Simulation summary

Formula & Symmetry & System & Functional & Electronic heat capacity coefficient γ [mJ/(mol K²)] & lab value \\
\hline
ZrZnNi4 & F-43m & at 2.5 GPa & PBEsol+DMFT & 10.320 & - \\
CrMn2Si & Fm-3m & (110) surface, 5.9 Å film & PBEsol+DMFT & 31.172 & - \\
Mg2Ti4CN & P-3m1 & - & PBEsol+DMFT & 16.704 & - \\
TiTaCSe$_2$ & #156 & - & PBEsol+DMFT & 4.520 & - \\
WCr$_3$Al$_2$C$_2$ & #156 & - & PBEsol+DMFT & 17.672 & - \\
TiNi4 & I4/m & - & PBEsol+DMFT & 24.150 & - \\
Hf$_3$Zr$_3$PdSb$_2$ & #189 & +3% biaxial strain in the (0001) plane & PBEsol+DMFT & 11.430 & - \\
NiSi & #14 & - & PBEsol+DMFT & 2.018 & NiSi (Pnma): Sommerfeld coefficient = 1.73 mJ/(mol K²) \\
Ni$_2$AuInSb & #156 & - & PBEsol+DMFT & 5.690 & - \\
Ti$_3$TaIn$_2$C$_2$ & #156 & - & PBEsol+DMFT & 5.752 & - \\
KTiS$_2$ & #160 & - & PBEsol+DMFT & 13.032 & - \\
NiGe2 & C2/m & - & PBEsol+DMFT & 2.493 & - \\
CoIr$_4$Fe$_3$ & #139 & - & PBEsol+DMFT & 48.528 & - \\
CaNi3PdGa6 & Amm2 & - & PBEsol+DMFT & 12.06 & - \\
NbPt$_2$ & #227 & on the lattice of NbCo2 & PBEsol+DMFT & 5.814 & - \\
FeCoSi (10$\bar{1}$0) & #189 & 10.1 Å film & PBEsol+DMFT & 52.71 & - \\
WVSSe3 & P3m1 & - & PBEsol+DMFT & 14.562 & - \\
CoNi$_3$Cu$_4$ & #139 & at 15 GPa & PBEsol+DMFT & 78.704 & - \\
AgNiP & #216 & on the lattice of CuNiP & PBEsol+DMFT & 4.179 & - \\
Co$_2$Ir$_2$CuRu$_2$ & #6 & - & PBEsol+DMFT & 57.876 & - \\
PdCo$_2$PtSn$_2$ & #156 & - & PBEsol+DMFT & 27.072 & - \\
PtCo$_2$PdNi$_4$ & #47 & -1% uniaxial strain along [100] & PBEsol+DMFT & 189.20 & - \\
TiAg3 & P63/mmc & - & PBEsol+DMFT & 19.732 & - \\
Sc$_5$RhAu$_4$ & #123 & - & PBEsol+DMFT & 16.35 & - \\
PdGaO$_2$ & #166 & - & PBEsol+DMFT & 1.544 & - \\
L12 Ni$_3$Al & - & - & PBEsol+DMFT & 21.352 & Sommerfeld coefficient = 10.74 ×10⁻⁴ k_B/K per atom for Ni3Al (Cu3Au type, zero field, fit with spin-fluctuation term, low-temperature heat capacity) \\
Pb$_2$RuTaO$_6$ & #123 & - & PBEsol+DMFT & 25.38 & - \\
Co3Ni4 & R3 & +3% shear strain between [1-100] and [0001] & PBEsol+DMFT & 130.20 & - \\
Co$_2$PtSiGe & #38 & at 6 GPa & PBEsol+DMFT & 16.665 & - \\
CuSiS$_2$Se & #12 & +3.6% biaxial strain in the (001) plane & PBEsol+DMFT & 8.635 & - \\
Hf$_2$NbC$_2$ & #166 & - & PBEsol+DMFT & 8.565 & - \\
HfMoSi & #189 & - & PBEsol+DMFT & 9.582 & - \\